Calculated properties

r²SCAN+rVV10 run on PtSSe, atomically thin sheet, bilayer, one layer rotated by 180°, Se directly above S (remark: doubtful) finished: electron affinity χ = 5.52 eV
HSE06 run on PdCdO3 (Cc), (010) surface, 21.3 Å film finished: surface electron affinity χ = 6.87 eV
HSE06@PBE run on InGaN2 (Pmc21), (010) surface, 5.9 Å film finished: surface electron affinity χ = 4.27 eV
HSE06@PBE run on MgZnF4 (P-421m), (100) surface, 4.7 Å film finished: surface electron affinity χ = 3.77 eV
PBEsol+D3(BJ) run on α-PbO2-type SnO2 (Pbcn), (100) surface, 9.6 Å film finished: surface electron affinity χ = 6.93 eV [observed: SnO2 (P42/mnm): surface electron affinity = 4.45 eV]
HSE03 run on Y₂ScInN₄ (C2/m), (010) surface plane, 5.0 Å thick layer (remark: doubtful: the step to a band edge, which was taken from another method's bands, may not hold here) finished: surface electron affinity χ = 2.86 eV
HSE06 run on Si₃H, atomically thin sheet, H → Cl in the outermost H layer finished: electron affinity χ = 4.54 eV
HSE06@PBE run on TlGaTe₂, atomically thin sheet (remark: doubtful) finished: electron affinity χ = 3.77 eV
PBE0@PBE run on AlN (Fm-3m), (110) surface plane, 17.2 Å thick layer finished: surface electron affinity χ = 2.69 eV [observed: AlN (P63mc): surface electron affinity = 1.9 eV]
HSE06@PBE run on hexagonal LaCl₃, (0001) surface plane, 8.7 Å thick layer finished: surface electron affinity χ = 1.52 eV
revPBE run on 1T-HfS₂, atomically thin sheet, 4L finished: surface electron affinity χ = 5.09 eV
PBE+D3 run on rock-salt NaBr (Fm-3m), (001) surface plane, 14.8 Å thick layer finished: surface electron affinity χ = 2.07 eV [observed: NaBr (Fm-3m): surface electron affinity = 0.4 eV (experimental parameter quoted from the review by Poole et al.)]
HSE06 run on MoSeTe, atomically thin sheet, bilayer, parallel stacking, Te over Mo (remark: doubtful) finished: electron affinity χ = 4.73 eV
r2SCAN run on PbSbAsO6 (P312), (11-20) surface, 7.8 Å film finished: surface electron affinity χ = 4.65 eV
PBEsol run on rock-salt BaS (Fm-3m), (110) surface, 11.2 Å film finished: surface electron affinity χ = 2.17 eV [observed: BaS (cubic, Fm-3m): surface electron affinity = 0.84 eV (800 K)]
rev-vdW-DF2 run on rhombohedral WS₂, atomically thin sheet, 3L (remark: doubtful) finished: surface electron affinity χ = 4.24 eV
PBEsol run on GeSi5 (Imm2), (010) surface, 17.4 Å film, hydrogen-capped finished: surface electron affinity χ = 3.80 eV
r2SCAN run on WMo2S6 (Cm), sheet, 2 layers (remark: doubtful) finished: surface electron affinity χ = 4.34 eV
revPBE run on Hf2Ti2S4TeSe3, sheet, -0.75% uniaxial strain along a shortest lattice vector (remark: doubtful) finished: electron affinity χ = 5.26 eV
PBE run on CsRbF2 (R-3m), (11-20) surface, 4.2 Å film finished: surface electron affinity χ = 0.96 eV
PBE+D3 run on Sb₂SeTe₂, atomically thin sheet, bilayer, one layer rotated by 180°, Te directly above Sb (remark: doubtful) finished: electron affinity χ = 4.88 eV
HSE06@PBE run on tetragonal HfO₂, (100) surface plane, 16.0 Å thick layer finished: surface electron affinity χ = 1.29 eV [observed: HfO2 (phase not stated): surface electron affinity = 2.5 eV]
HSE06 run on SnGeSe₂, atomically thin sheet, uniaxially strained by +1% along a shortest lattice vector (remark: doubtful) finished: electron affinity χ = 3.53 eV
PBEsol run on Li₄WO₄ (I4/m), (101) surface plane, 5.8 Å thick layer finished: surface electron affinity χ = 2.27 eV
PBE+D3(BJ) run on WSSe, atomically thin sheet, two stacked monolayers, same orientation, selenium over hollow sites (remark: doubtful) finished: electron affinity χ = 4.57 eV
PBEsol run on Si₂CGe (P3m1), (11-20) surface plane, 6.8 Å thick layer finished: surface electron affinity χ = 4.40 eV
r2SCAN run on Ge₅Si (P3m1), (11-20) surface plane, H-capped slab of thickness 8.1 Å finished: surface electron affinity χ = 3.35 eV
PBEsol run on Ge (Ia-3), (110) surface, 7.4 Å film, hydrogen-capped finished: surface electron affinity χ = 3.87 eV
RPBE run on WSeTe, atomically thin sheet, bilayer, parallel stacking, Se over W (remark: doubtful) finished: electron affinity χ = 3.00 eV
HSE06@PBE run on orpiment (As₂S₃), atomically thin sheet, 2L finished: surface electron affinity χ = 3.48 eV
r2SCAN run on NaSnP (P63mc), (11-20) surface, 7.9 Å film finished: surface electron affinity χ = 2.61 eV
PBEsol run on GaS, Zn atom occupying a Ga lattice site in a sheet, 1 out of 18 (remark: doubtful) finished: electron affinity χ = 5.84 eV